V2AgO6 in P-1, pressurized to 8 GPa; r2SCAN; largest local spin magnetic moment μ_spin: 0.080 Bohr magnetons
K2NaSbSe4 in I-42m; r²SCAN+rVV10; EFG Vzz (Se): 46.9 ×10²¹ V/m²; EFG asymmetry (Se): 0.00
NiCr2O6 in P-1; r²SCAN+U; energy offset ΔE to the next same-spin valence band: 0.05 eV
Ga2GeSe in I-42d, silicon dopant on a gallium site, Δμ at the growth limit of lowest defect ΔHf; r²SCAN with HSE06 band edges; formation energy at the VBM for charge state +1: 0.33 eV; formation energy at the VBM for charge state 0: 1.53 eV; formation energy at the VBM for charge state -1: 3.19 eV
Y3Pd2Al4 in C2/m; r2SCAN; elastic tensor component C46: -4.4 GPa
CaCuScTe3 in P2_1/m; r²SCAN+SOC (remark: The undoped crystal's own electrons and holes change the coefficient by 10 μV/K or more up to 10¹⁹ per cm³ at 600 K and up to 10²⁰ at 900 K, and the second set's often at heavier doping and lower temperature too. Those values, of which some even have their sign reversed, hang on the gap, and on giving electrons and holes the same relaxation time. r2SCAN usually makes a gap too narrow. HSE06 gives these bands a gap of 0.70 eV); undoped electrical conductivity over relaxation time at 300 K: 0.011 ×10¹⁸ per Ω m s; undoped electrical conductivity over relaxation time at 600 K: 0.37 ×10¹⁸ per Ω m s; undoped electrical conductivity over relaxation time at 900 K: 1.4 ×10¹⁸ per Ω m s
La3Zn4Sn4 in C2/m; r2SCAN; reflection dip wavelength λ_dip: 520 nm; reflectivity at the dip: 51 %
Tl2SnS3 in P-1; r²SCAN+rVV10; volume: 28 Å³ per atom; vs experiment: Tl2SnS3 (C2/m): volume 27.15 Å³/atom (diffraction)
Sr2PdH4 in Pnma; r2SCAN; E_form: -0.6 eV per atom
Ag4MnSe4 in I-42m; r2SCAN; net magnetization: 0.3 μB/atom
ZnIn2SeS3 in P2/m, hole carriers; HSE06+SOC; maximum PF/τ at 300 K with a Seebeck coefficient of at least 100 μV/K in magnitude: 5.5 ×10¹⁰ W/(m K² s)
BaCaBiAmO6 in P-1; r2SCAN; EFG Vzz (Ba): -8.88 ×10²¹ V/m²; EFG asymmetry (Ba): 0.89; magnitude of the Ba quadrupole coupling constant: 50.7 MHz; highest ν_NQR(Ba): 28.5 MHz; EFG Vzz (Ca): -4.79 ×10²¹ V/m²; EFG asymmetry (Ca): 0.21
Sc2Rh5SnSi2 in P4/mbm; r2SCAN; Rh–Si nearest-neighbor distance: 2.38 Å; Sc–Si nearest-neighbor distance: 2.70 Å; Rh–Sn nearest-neighbor distance: 2.76 Å
Ni2NbBO6 in Pnma, 300 K; r²SCAN+U; phonon frequency at which cumulative κ_lat reaches 50% of the total: 80 cm^-1; phonon frequency at which cumulative κ_lat reaches 90% of the total: 156 cm^-1
C13H16AuCl3N2 in P-1; r²SCAN+rVV10; theoretical electronic band gap: 3.9 eV
Sc6PdBi2 in P-62m; r2SCAN; elastic tensor component C11: 127 GPa; elastic tensor component C12: 47.6 GPa; elastic tensor component C13: 52.0 GPa; elastic tensor component C33: 99.9 GPa; elastic tensor component C44: 47.2 GPa
NbO2 in C2, 600 K; r2SCAN; phonon frequency at which cumulative κ_lat reaches 50% of the total: 65 cm^-1; phonon frequency at which cumulative κ_lat reaches 90% of the total: 233 cm^-1
Cd5Zn3Se6Te2 in R3m; Stillinger-Weber (force field) (remark: without LO-TO splitting); highest-frequency Γ mode without LO–TO splitting: 312 cm^-1
amorphous Se0.47S0.22Ge0.2Ag0.11; r²SCAN+rVV10 (remark: a learned potential made the glass; this method failed its lab check; its conductivities tend to be low); κAF(600 K): 0.162 W m⁻¹ K⁻¹
ZrNiSiP in P4/nmm; r2SCAN; E_form: -0.9 eV per atom
rosiaite-type SrSb2O6, 300 K; r2SCAN; cubic-to-harmonic force ratio in percent at classical thermal displacements: 13; 100 × τ_4ph⁻¹/τ_total⁻¹ for heat-carrying modes: 5; coherence contribution to lattice thermal conductivity in percent: 2
YMgNi2In4 in Amm2; r2SCAN; R at λ = 450 nm: 55 %; R at λ = 550 nm: 55 %; R at λ = 633 nm: 53 %; R at λ = 650 nm: 53 %
Ca2CdP2 in Cmc2_1, hole carriers; r²SCAN+SOC; Seebeck coefficient at 300 K and a carrier concentration of 1e+18 cm⁻³: 428 μV K⁻¹; Seebeck coefficient at 300 K and a carrier concentration of 1e+19 cm⁻³: 237 μV K⁻¹; Seebeck coefficient at 300 K and a carrier concentration of 1e+20 cm⁻³: 93 μV K⁻¹; Seebeck coefficient at 300 K and a carrier concentration of 1e+21 cm⁻³: 54 μV K⁻¹
Hf5Ti2C3N4 in R3m; r2SCAN; electronic DOS in a window of about ±0.4 eV centered on the Fermi energy: 0.266 states/eV per atom
Au4In3Sn3 in Cm; r2SCAN; ħω_p: 5.49 eV; square root of the mean-square Fermi velocity: 9.06 ×10⁵ m/s; ρλ: 15.7 ×10⁻¹⁶ Ω m²; smallest intraband plasma frequency: 4.28 eV; largest principal plasma frequency: 6.04 eV; figure of merit ρλ along the optimal transport axis: 12.9 ×10⁻¹⁶ Ω m²
NbRuIr2 in P4/mmm; HSE06; lowest zone-center optical phonon frequency (negative if imaginary): 119.9 cm^-1
Fe3Te2Se in Cmm2; r²SCAN+rVV10; energy above the hull (EAH): 1 meV per atom; atomization energy per atom: 3.94 eV per atom; crystal density: 5.86 g/cm3; spin-orbit-corrected formation energy per atom: -0.188 eV per atom
CaHfO3 in R-3; LDA; volume: 13 Å³ per atom
CuHgSeCl in Pbam; r2SCAN; energy above the hull (EAH): 2 meV per atom; atomization energy per atom: 2.52 eV per atom; crystal density: 6.54 g/cm3; spin-orbit-corrected formation energy per atom: -0.472 eV per atom; vs experiment: CuHgSeCl (orthorhombic): density 6.67 g/cm³ (X-ray density from lattice parameters, X-ray diffraction)
Dy2O2(SO4) in C2/c, 600 K; r2SCAN; median speed of heat-carrying phonons along the lowest-κ direction: 1.7 km/s; κ-weighted median phonon lifetime for transport along the least conductive direction: 3.0 ps
Ti2WGa in P4/mmm; r2SCAN; N(EF) including spin-orbit coupling: 0.57 per eV per atom
Mg2Zr6N7H in Fm-3m; r2SCAN; E_form: -1.6 eV per atom